Computed values

compound & symmetry & method & remark & result & expt. \\
\hline
Bi$_{2}$Rb & Fd$\bar{3}$m, no. 227 & rev-vdW-DF2 & - & longitudinal wave velocity v$_{l}$ 2.45 km s⁻¹; transverse sound velocity v$_{t}$ 1.16 km s⁻¹; Debye temperature 117 K & Debye temperature 127 K (single crystal, calorimetric, low-temperature specific heat) \\
Fe3Si & Fm-3m & vdW-DF3-opt2 & - & longitudinal wave velocity v$_{l}$ 6.94 km s⁻¹; transverse sound velocity v$_{t}$ 3.70 km s⁻¹; Debye temperature 548 K & Debye temperature 437 K (calorimetric) \\
hexagonal close-packed Ru & - & rev-vdW-DF2 & - & longitudinal wave velocity v$_{l}$ 6.96 km s⁻¹; transverse sound velocity v$_{t}$ 4.06 km s⁻¹; Debye temperature 561 K & longitudinal speed of sound 6.78 km/s (single crystal, 295 K), transverse speed of sound 3740 m/s, or 3.74 km/s (hcp), Debye temperature 600 K (hexagonal, approximate) \\
amorphous Mg$_{0.35}$Si$_{0.3}$B$_{0.27}$Al$_{0.08}$O$_{1.475}$ & - & r²SCAN+rVV10 & a learned potential made the glass & longitudinal wave velocity 6.19 km s⁻¹; transverse speed of sound 3.46 km s⁻¹ & - \\
amorphous Si59Mg27B14 oxynitride with 54% N & - & r²SCAN+rVV10 & a learned potential made the glass & longitudinal wave velocity 8.05 km s⁻¹; transverse speed of sound 4.55 km s⁻¹ & - \\
half-Heusler BiPtLu & - & PBEsol & - & longitudinal wave velocity v$_{l}$ 3.50 km s⁻¹; transverse sound velocity v$_{t}$ 1.84 km s⁻¹; Debye temperature 213 K & Debye temperature 190 K (cubic half-Heusler, calorimetric, specific heat) \\